Cs2TeO2F4 [C2/m], N substitutional on O (N_O), 1 of 8 replaced by HSE06 → calculated largest eigenvalue gap in the neighborhood of the Fermi level 2.821 eV, calculated HOMO-LUMO gap 2.821 eV, total spin moment m_s of the cell 1 Bohr magnetons, highest spin magnetic moment among all atomic sites 0.726 Bohr magnetons
GaAl5P4As2 [P3m1] by HISS → calculated largest eigenvalue gap in the neighborhood of the Fermi level 2.090 eV, calculated HOMO-LUMO gap 2.090 eV
La2MoO6 [I41/acd], V substituting for Mo, 1 in 4 by HSE06 (remark: doubtful: the cell isn't fully relaxed) → calculated largest eigenvalue gap in the neighborhood of the Fermi level 3.900 eV, calculated HOMO-LUMO gap 0.000 eV, total spin moment m_s of the cell 1 Bohr magnetons, highest spin magnetic moment among all atomic sites 0.151 Bohr magnetons; vs experiment: La2MoO6 (I41/acd): optical gap = 3.65 eV (at an unstated temperature, by reflection spectroscopy, on a powder)
ZnGa2Se4 [P-42m], Ge substitutional on Ga (Ge_Ga), 1 of 8 replaced by TPSSh → calculated largest eigenvalue gap in the neighborhood of the Fermi level 0.948 eV, calculated HOMO-LUMO gap 0.000 eV; vs experiment: undoped ZnGa2Se4 (phase not stated): band gap = 2.2 eV (298 K, approximate value)
KNa2ScBr6 [R3] by MS0 → calculated largest eigenvalue gap in the neighborhood of the Fermi level 4.130 eV, calculated HOMO-LUMO gap 4.130 eV
wolframite-type MgMoO4 [P2/c] by HSE06 → calculated largest eigenvalue gap in the neighborhood of the Fermi level 3.962 eV, calculated HOMO-LUMO gap 3.962 eV; vs experiment: MgMoO4 (C2/m): optical gap = 4.97 eV (the energy at which the edge's Urbach tails converge, from 100 to 500 K, by optical absorption, on a single crystal)
Sr2ZrTiO6 [C2/m], Ag substitutional on Sr (Ag_Sr), 1 of 6 replaced by HSE06 → calculated largest eigenvalue gap in the neighborhood of the Fermi level 2.259 eV, calculated HOMO-LUMO gap 1.596 eV, total spin moment m_s of the cell 1 Bohr magnetons, highest spin magnetic moment among all atomic sites 0.386 Bohr magnetons
InAl3P4 [Pc], neutral P vacancy (site 3 of 4), 32-atom cell by AK13 → calculated largest eigenvalue gap in the neighborhood of the Fermi level 0.523 eV, calculated HOMO-LUMO gap 0.481 eV
ICl [Cm] by HISS → calculated largest eigenvalue gap in the neighborhood of the Fermi level 3.620 eV, calculated HOMO-LUMO gap 3.620 eV
In7Te10 [R32], Mg substitutional on Te (Mg_Te) (site 5 of 5), 1 of 20 replaced by sX-LDA (remark: doubtful: a label or description may not fit the structure that was computed) → calculated largest eigenvalue gap in the neighborhood of the Fermi level 0.653 eV, calculated HOMO-LUMO gap 0.653 eV
AgCuZnSiTe4 [I-4] by sX-LDA → calculated largest eigenvalue gap in the neighborhood of the Fermi level 0.754 eV, calculated HOMO-LUMO gap 0.754 eV